Computed values

Experimentally, Tl2Hg3Se4 (C2/c) has an optical gap of 1.57 eV (at an unstated temperature). Within mBJ, Tl2Hg3Se4 in C2/c is found to have a calculated band gap in mBJ of 1.62 eV.